Simulation summary

Ta2Mo3 (Fmmm) by HSEsol (remark: without LO-TO splitting) → highest-frequency Γ mode without LO–TO splitting 265 cm⁻¹
Al₂CO (I4̄2d) by MACE-MPA-0 (machine-learned potential) (remark: without LO-TO splitting) → highest-frequency Γ mode without LO–TO splitting 815 cm⁻¹
3R-WS₂ (R3m), +1% uniaxial strain parallel to [112̄0] by rev-vdW-DF2 (remark: without LO-TO splitting) → highest-frequency Γ mode without LO–TO splitting 423 cm⁻¹; vs expt.: unstrained WS2 (P63/mmc): highest zone-centre phonon = 438.3 cm⁻¹ (powder, 300 K, infrared reflectance)
MgInAlSe₄ (I4̄) by DFT-PBEsol (remark: without LO-TO splitting) → highest-frequency Γ mode without LO–TO splitting 363 cm⁻¹
Ag₂CdSnSe₃S (Cm) by r2SCAN+rVV10 (remark: without LO-TO splitting) → highest-frequency Γ mode without LO–TO splitting 321 cm⁻¹
Ti5Co2 (C2/c) by DFT-PBEsol (remark: without LO-TO splitting) → highest-frequency Γ mode without LO–TO splitting 349 cm⁻¹
Hf₄WN₄ (I4/m) by MACE-MPA-0 (machine-learned potential) (remark: without LO-TO splitting) → highest-frequency Γ mode without LO–TO splitting 509 cm⁻¹
Rb₂K₂ZnBi₂ (R3̄m) by N12 (remark: without LO-TO splitting) → highest-frequency Γ mode without LO–TO splitting 236 cm⁻¹